cristobalite-type BAsO₄, at 6 GPa
functional: PBE0@PBE
computed band gap: 7.70 eV

HfTiN (Cmmm), point defect Zr_Hf, substitution level 1/8
functional: DFT-PBEsol
substitutional energy: 0.07 eV

O3-NaScO₂ (R-3m)
functional: DFT-HSE06
computed E_g^dir: 6.613 eV

B1 ScP
functional: SevenNet-0 (machine-learned potential)
volume: 18.8 Å³ per atom
experimental value: volume 18.74 Å³/atom (diffraction)

Sr₃SnTe₄ (I4/mmm), gap: HSE06, wavelength: 589, thickness: 500
functional: r2SCAN with independent particles and HSE06's gap, where absorption reaches 1 per μm
photon energy at which the absorption coefficient reaches 1 μm⁻¹: 1.41 eV

Ag₂MoO₄ (Fd-3m)
functional: DFT-HSE06
computed band gap: 3.59 eV
experimental value: optical gap 3.38 eV (the highest of five samples, the lowest being 3.30 eV, at an unstated temperature, by diffuse reflectance, on a powder)

MgZnO2 (Pna21)
functional: DFT-PBE
formation energy per atom: -2.03 eV/atom

wurtzite AlN (P63mc), -1% biaxial strain in the (0001) plane
functional: PET-MAD-S 1.6 (machine-learned potential)
E(ε) − E(0): 2.971 meV/atom
mean in-plane stress σ_∥ (positive = tensile): -4.666 GPa

tetragonal HfH₂
functional: PET-OMAD-S (machine-learned potential)
elastic stiffness constant C44: 37.90 GPa
frequency of the highest optical mode at Γ in the computed cell: 1359 cm^-1
Poisson's ratio ν_H in the Hill approximation: 0.407
longitudinal wave velocity of the polycrystalline aggregate: 4.076 km/s
polycrystalline transverse sound velocity: 1.615 km/s
θ_D from elastic constants: 267.2 K

cubic ThO₂, (111) slab
functional: r2SCAN+rVV10
VBM depth below vacuum: 6.21 eV

InBN₂ (P-4m2), (001) biaxial strain, ε_∥ = -3%, ε_⊥ = 0
functional: GW (G0W0 from PBE)
computed band gap: 1.65 eV

PbFCl-type BiOBr
functional: r2SCAN, of the electrons alone
refractive index anisotropy (Δn): 0.369
real part of the refractive index: 2.457
experimental value: BiOBr (layered BiOBr, P4/nmm): refractive index 2.2 (nanostructure, at 1550 nm, in the basal plane, spectral ellipsometry)

Cu₆Hg₃As₄S₁₂ (R3)
functional: HSEsol
computed band gap: 1.28 eV

MoO₃·H₂O (P-1)
functional: r2SCAN+rVV10
computed band gap: 3.50 eV

TiCo₃B₂ (P6/mmm)
functional: DFT-PBE
formation energy per atom: -0.47 eV/atom

hcp Os, at 6 GPa
functional: DFT-PBEsol
electron-phonon resistivity at 300 K: 6.4 uOhm cm
experimental value: Os (P63/mmc) at ambient pressure: resistivity 8.1 μΩ cm (polycrystal, 273 K, handbook value)

Li₂SnGeS₄ (Ama2)
functional: r2SCAN+rVV10
total magnetic moment per atom: 0.00 Bohr magnetons per atom

HfNbGe₂ (P4/mmm)
functional: DFT-r2SCAN
lowest optical phonon frequency at Γ (imaginary shown as negative): 76.97 cm^-1
basal-plane resistivity due to electron-phonon scattering at 300 K: 67.02 uOhm cm
phonon contribution to the c-axis resistivity at 300 K: 45.70 uOhm cm
electron-phonon coupling constant λ: 0.932
mean free path l_e of conduction electrons at 300 K: 2.762 nm

CaAc2Te3 (Immm)
functional: r2SCAN+rVV10
optical transmission window width above the lowest-energy plasmon: 0.28 eV
width of the photon-energy interval showing hyperbolic behaviour: 0.00 eV
chroma C*: 15
perceptual lightness L*: 36
red–green coordinate a*: 4
CIELAB b*: -14

Sr₃H₅ (P6₃/mcm)
functional: DFT-r2SCAN
total magnetic moment per atom: 0.11 Bohr magnetons per atom

Tl₂Pb₂Sb₂Te₃ (R-3m), without spin polarization
functional: r2SCAN+rVV10
formation energy per atom: -0.28 eV/atom

BaPd₂Al₂ (I4/mmm)
functional: r2SCAN, from the optical spectrum
intraband plasma energy ħω_p: 5.28 eV

Ta₈W₃Re₅Se₂ (P4mm)
functional: r2SCAN+rVV10
volume: 16.9 Å³ per atom

ScGaN₂ (P3m1)
functional: GW (G0W0 from PBE)
computed E_g^dir: 3.204 eV